First-principles data

amorphous Al3O3N, Ti on Al's site, mean over sites | r²SCAN (remark: the same calculation in HSE06 failed its lab check in oxides; a learned potential made the glass) | (0/+) donor level above the valence band 2.26 eV | (-/0) acceptor level above the valence band 3.78 eV
monoclinic K3Bi2(PO4)3 [No. 15] | r²SCAN | elastic constant C46 4.1 GPa
orthorhombic intermetallic CaPt3Al5 [No. 63] | r²SCAN | density of electronic states at εF 0.35 per eV per atom
hexagonal intermetallic ScIrSn [No. 189] | r²SCAN | G-modulus 48.3 GPa | tensile modulus 129 GPa | Poisson ratio (ν) 0.34 | mass density 10.5 g/cm³ | incompressibility K 120 GPa | universal anisotropy index (5G_V/GR + KV/KR − 6) 2.9
cubic lanthanum magnesium silicide (La6Mg23Si) [No. 225] | r2SCAN, quasi-harmonic to first order | average linear CTE at room temperature (r2SCAN) 15.9 ppm/K | mean αL (r²SCAN, 300–1000 K) 16.7 ppm/K | average Grüneisen parameter at room temperature (r2SCAN) 1.23 | constant-volume thermal pressure coefficient at room temperature from the r2SCAN functional 1.85 MPa/K
orthorhombic lanthanum gold zinc germanide (LaAuZn2Ge) [No. 44] | GGA-PBEsol | longitudinal wave speed cL in a polycrystal 4.056 km s⁻¹ | transverse wave speed cT in a polycrystalline solid 2.138 km s⁻¹ | elastic-constant Debye temperature TD 265.0 K
monoclinic rubidium lithium thallium bromide (Rb3LiTl4Br8) [No. 12] | r2SCAN+rVV10 | electron occupation of the 4p subshell per rubidium atom 6.0 | mean energy of the filled rubidium 4p states measured from the valence band edge -9.50 eV | electron occupation of the 6s subshell per thallium atom 2.0 | mean energy of the filled thallium 6s states measured from the valence band edge -3.49 eV | electron occupation of the 6p subshell per thallium atom 0.8 | electron occupation of the 4p subshell per bromine atom 5.6
Rb3Nd2YO6 [C2/m] | r²SCAN (remark: 4f levels left out) | energy above the convex hull 5 meV/atom | mass density 5.53 g/cm³
fergusonite LuNbO4 [C2/c], holes | r2SCAN + SOC | absolute Seebeck coefficient S(T = 300 K) at doping level N = 1e+18 cm⁻³ 652 μV K⁻¹ | absolute Seebeck coefficient S(T = 300 K) at doping level N = 1e+19 cm⁻³ 454 μV K⁻¹ | absolute Seebeck coefficient S(T = 300 K) at doping level N = 1e+20 cm⁻³ 262 μV K⁻¹ | absolute Seebeck coefficient S(T = 300 K) at doping level N = 1e+21 cm⁻³ 103 μV K⁻¹
tetragonal intermetallic FeNi4Pt4 [No. 139] | r²SCAN (remark: metallic, and in good metals electrons carry most of the heat) | K/G 2.62 | longitudinal wave speed cL 4.78 km s⁻¹ | transverse wave speed cT 2.41 km s⁻¹ | mean acoustic wave velocity 2.70 km s⁻¹ | TD 341 K | κL,min 0.96 W/mK
Sc4CoIn3 [P4/mmm] | r²SCAN | magnetic moment per atom 0.04 μB per atom
cubic Cs16NaAg7Nd8Br48 [No. 225] | HSEsol | mass density 4.52 g/cm³ | energy relative to competing phases 18 meV/atom
YGaS3 [Ama2] | r2SCAN+rVV10 | magnetic moment per atom 0.00 μB per atom
orthorhombic La4O4Se3 [No. 38] | r²SCAN (remark: signs depend on the cell's orientation) | ionic contribution to the electro-optic coefficient r51 5.30 pm/V | ionic contribution to the electro-optic coefficient r13 6.91 pm/V | ionic contribution to the electro-optic coefficient r33 1.02 pm/V | ionic contribution to the electro-optic coefficient r23 -0.08 pm/V | ionic contribution to the electro-optic coefficient r42 -0.08 pm/V
Al24.9Ca18.8O56.2 glass | r2SCAN+rVV10 (remark: a learned potential made the glass) | constant-volume specific heat (harmonic approximation, 100 K) 0.283 kJ/(kg K) | constant-volume specific heat (harmonic approximation, 150 K) 0.448 kJ/(kg K) | constant-volume specific heat (harmonic approximation, 200 K) 0.579 kJ/(kg K) | constant-volume specific heat (harmonic approximation, 250 K) 0.681 kJ/(kg K) | constant-volume specific heat (harmonic approximation, 300 K) 0.759 kJ/(kg K) | constant-volume specific heat (harmonic approximation, 400 K) 0.864 kJ/(kg K)
body-centered cubic technetium, spin polarization neglected | r2SCAN+rVV10 | average volume per atom 14.3 Å3/atom [observed: Tc (P63/mmc): volume 14.30 Å³/atom (diffraction)]
ScMnCu4Al2 [P4/mmm] | r²SCAN | saturation magnetisation μ_0M_s 0.39 T | spin polarization ratio at the Fermi level -5 %
orthorhombic mercury cadmium sulfide (Hg3CdS4) [No. 31], sulfur-on-cadmium antisite defect (SCd) | r2SCAN+rVV10 with HSE06 band edges (remark: further charges may be stable) | zero-phonon line energy E_ZPL for capture of an electron by the defect with charge +2 0.56 eV | reorganization energy for electron capture by the q = +2 defect 0.40 eV | avg. phonon energy (e⁻ capture at q = +2) 22 meV | configuration-coordinate crossing-point barrier for electron capture by the +2 charge state 0.02 eV
tetragonal intermetallic RuPt2Zn [No. 119] | HSE06 | wavenumber of the lowest-lying optical phonon at the Brillouin zone centre (negative if imaginary) 129.0 cm-1
Fm-3m TiC(100) on Fd-3m Si(100) | r2SCAN+rVV10 with HSE06 band edges (remark: this method failed a lab check: a barrier's change between two metals on one substrate) | φBn 0.43 eV | φBp 0.69 eV
CrPt5P [P4/mmm], spins alternating (001) planes | GGA-PBEsol | calculated E_gap 0.00 eV
tetragonal intermetallic SrTiPt2Ga [No. 119] | GGA-PBEsol | average volume per atom 19.7 Å3/atom
hexagonal intermetallic IrAl3 [No. 194] | r²SCAN | αa (300 K) 9.2 ppm/K | axial thermal expansivity (1/b)(db/dT) at room temperature 9.2 ppm/K | linear thermal expansion coefficient along the c axis at room temperature 7.2 ppm/K
hexagonal Li3As (trilithium arsenide) [No. 194] | HSE06 + SOC | Sa (undoped, 600 K) -265 μV K⁻¹ | Sa (undoped, 900 K) -184 μV K⁻¹ | intrinsic c-axis thermopower at 600 K -842 μV K⁻¹ | intrinsic c-axis thermopower at 900 K -595 μV K⁻¹